First-principles data

When Na2CaUS4 (space group No. 119) is calculated with r2SCAN, the in-plane (ab) electron effective mass is 4.6 mₑ and the electron effective mass along the c axis is 10 mₑ.

When positive charge carriers (holes) in BaSr2Sc2O6 (space group No. 139) is calculated with HSE06 + SOC, the thermoelectric power at 300 K and a carrier density of 1e+18 cm⁻³ is 583 uV/K, the thermoelectric power at 300 K and a carrier density of 1e+19 cm⁻³ is 385 uV/K, the thermoelectric power at 300 K and a carrier density of 1e+20 cm⁻³ is 196 uV/K and the thermoelectric power at 300 K and a carrier density of 1e+21 cm⁻³ is 71 uV/K.

When Sc3AuC2 (space group No. 194) is calculated with r2SCAN, the mean Sc Bader volume is 10.1 Å^3, the mean Au Bader volume is 27.8 Å^3 and the mean C Bader volume is 17.8 Å^3.

When NiMn2SnO6 (space group No. 1) is calculated with r2SCAN+U, the modulus of the Ni atomic spin moment with SO coupling is 1.69 μ_B, the modulus of the Mn atomic spin moment with SO coupling is 3.39 μ_B and the spin contribution to the total magnetic moment with SOC is 6.00 μB per formula unit.

When Ni(HSeO3)2·4H2O (space group C2/c) is calculated with r2SCAN+U+rVV10, the density of states effective mass for electrons is 9.8 mₑ, the conduction band effective density of states Nc at 300 K is 7.6e+20 cm^-3, the energy separation to the next conduction band of the same spin is 0.24 eV, the hole effective mass is 12 mₑ, the valence-band density-of-states effective mass is 8.2 mₑ and the effective density of states in the valence band at 300 K is 5.9e+20 cm^-3.

We ran r2SCAN on Mg2Pd4In3 (space group No. 164) and found that its PDOS(EF) of palladium 4d orbitals per eV per atom of Pd is 0.22, its PDOS(EF) of indium 5s orbitals per eV per atom of In is 0.081 and its PDOS(EF) of indium 5p orbitals per eV per atom of In is 0.44.

When Sc8SbTe3 (space group Pm) is calculated with r2SCAN, the mean net atomic charge of Sc from Bader analysis is 0.99 e, the mean net atomic charge of Sb from Bader analysis is -2.28 e and the mean net atomic charge of Te from Bader analysis is -1.73 e.

When Cs2MnTe2 (space group No. 72) is calculated with r2SCAN+rVV10, the density of states effective mass for electrons is 1.1 mₑ, the conduction band effective density of states Nc at 300 K is 2.9e+19 cm^-3, the energy separation to the next conduction band of the same spin is 0.10 eV, the hole effective mass is 4.4 mₑ, the valence-band density-of-states effective mass is 6.5 mₑ and the effective density of states in the valence band at 300 K is 4.2e+20 cm^-3.

We ran r2SCAN on Ca2Pd2O5 (space group Pmc21) (no spin) and found that its atomic volume is 12.5 Å³ per atom.

We ran r2SCAN on KGa5N5H(11-20) (space group No. 156) and found that its surface energy per unit area is 1.39 J/m².

We ran r2SCAN on Ba2RhPd4Sb3 (space group No. 115) and found that its EFG Vzz (Ba) is -0.60 ×10²¹ V/m², its Ba-site field-gradient asymmetry parameter is 0.96, its unsigned quadrupole coupling constant (QCC) of Ba is 3.42 MHz, its highest Ba NQR frequency is 1.95 MHz, its EFG Vzz (Rh) is 3.70 ×10²¹ V/m² and its Rh-site field-gradient asymmetry parameter is 0.00.

When La2Ir4GeSi3 (space group No. 115) is calculated with TM (remark: doubtful: it includes the strain energy of another functional's geometry), the formation enthalpy is -1.00 eV atom⁻¹.

When an O vacancy (V_O) in calcium indate (space group No. 227) (under the most favorable growth conditions for the defect) is calculated with r2SCAN with HSE06 band edges (remark: further charges may be stable), the E_form (EF at midgap) is 0.46 eV.

When WPt6Zn (space group No. 123) is calculated with r2SCAN, the stiffness matrix element C11 is 361 GPa, the stiffness matrix element C12 is 206 GPa, the stiffness matrix element C13 is 213 GPa, the stiffness matrix element C33 is 347 GPa, the stiffness matrix element C44 is 120 GPa and the stiffness matrix element C66 is 127 GPa.

When Hg2PoTe (space group No. 123) (uniaxial strain ∥ [110]: +2%) is calculated with HSE12, the computed band gap is 0.00 eV.

When HgAsP (space group No. 92) (temperature: 600, bands: hse06, carriers: holes, doping: 19) is calculated with AMSET without the carriers' screening of phonons (r2SCAN's bands fitted to HSE06's, with spin-orbit coupling), the AMSET-predicted Seebeck coefficient α at nh = 10¹⁹ cm⁻³ and T = 600 K is 382 uV/K, the AMSET power factor S²σ at optimal hole doping at 600 K is 20.6 μW/(cm K²), the AMSET best-axis power factor S²σ at optimal hole doping at 600 K is 30.0 μW/(cm K²), the ratio of the maximum p-type power factor along the best axis to the worst-axis power factor at the same carrier concentration (AMSET, 600 K) is 1.9 and the figure of merit zT at 600 K and optimal hole doping, using an assumed value of κl is 0.91.

We ran r2SCAN on La6ZnSi2 (space group No. 71) and found that its bulk modulus is 37 GPa.

When MgCdTe2 (space group C2/m) is calculated with MACE-MPA-0 (machine-learned potential), the atomic volume is 28.0 Å³ per atom.

When La6Au5Zn (space group No. 71) is calculated with r2SCAN, the hyperbolic window width is 0.00 eV and the mean imaginary part of the interband dielectric function from 800 to 2500 nm is 28.

We ran r2SCAN on PdPu2N2 (space group No. 139) and found that its atomic volume is 15.9 Å³ per atom.

We ran r2SCAN on CaSnC4N4S4 (space group C2) (on the lattice of CaPbC4N4S4) and found that its lowest zone-center optical phonon frequency (negative if imaginary) is 32.29 cm-1.

We ran r2SCAN + SOC on positive charge carriers (holes) in NaAlSe2 (space group No. 140) and found that its (S²σ/τ)_max at T = 300 K is 22 ×10¹⁰ W/(m K² s), its (S²σ/τ)_max at T = 600 K is 47 ×10¹⁰ W/(m K² s) and its (S²σ/τ)_max at T = 900 K is 62 ×10¹⁰ W/(m K² s).

When Lu2O2(O2) (space group No. 12) is calculated with r2SCAN, the electron Fröhlich coupling constant is 4.75, the electron-polaron binding energy Eb is 327 meV, the electron effective mass including polaronic renormalisation is 15 mₑ, the hole Fröhlich coupling constant is 3.53, the hole polaron binding energy is 238 meV and the hole polaron effective mass is 5.2 mₑ.

We ran r2SCAN+U on SrCu3Hf4O12 (space group Im-3) and found that its shortest Cu–O distance is 1.99 Å, its shortest Hf–O distance is 2.09 Å and its shortest Sr–O distance is 2.74 Å.

When BaRuIrB2 (space group No. 119) is calculated with r2SCAN, the bulk modulus is 97 GPa.

We ran r2SCAN+rVV10 with HSE06 band edges on Co on the Mg site (Co_Mg) in MgCdSe2 (space group No. 160) (under the most favorable growth conditions for the defect) and found that its E_form at the VBM (q = +2) is 1.11 eV, its E_form at the VBM (q = +1) is 0.22 eV, its E_form at the VBM (q = 0) is 0.26 eV and its E_form at the VBM (q = -1) is 2.68 eV.

When Sc6IrAl3 (space group P21/m) is calculated with r2SCAN (remark: metallic, and in good metals electrons carry most of the heat), the B/G is 1.87, the speed of sound (longitudinal) is 5.58 km s⁻¹, the transverse sound velocity is 3.12 km s⁻¹, the average elastic wave velocity vm is 3.47 km s⁻¹, the characteristic Debye temperature Θ is 382 K and the minimum lattice thermal conductivity is 0.90 W/m·K.

When CaAu2ZnAl (space group No. 119) is calculated with r2SCAN, the bulk resistivity times mean free path along the axis where the product is largest is 15.7 ×10⁻¹⁶ Ω m².

When CaZn9In2 (space group R-3m) is calculated with r2SCAN, the hyperbolic window width is 0.00 eV and the mean imaginary part of the interband dielectric function from 800 to 2500 nm is 80.

When Ta26C27 (space group No. 225) (spin-paired calculation) is calculated with r2SCAN, the density ρ is 13.98 g/cm^3, the atomization energy per atom is 8.42 eV atom⁻¹ and the electronic DOS g(EF) is 0.235 per eV per atom.

We ran PET-OMat-S (machine-learned potential) on magnesium metasilicate post-perovskite (space group No. 63) (at a pressure of 3 GPa) and found that its atomic volume is 8.3 Å³ per atom. In the lab, MgSiO3 (Pbca) at ambient pressure shows a volume of 10.40 Å³/atom (diffraction).

When MgCuSi (space group No. 129) is calculated with PBEsol, the density ρ is 4.127 g/cm^3, the nearest-neighbor distance averaged over all atoms is 2.508 Å, the unit-cell parameter a is 3.888 Å, the unit cell dimension c is 6.173 Å and the mean bond length between the Cu site and its 4 nearest neighbours is 2.411 Å.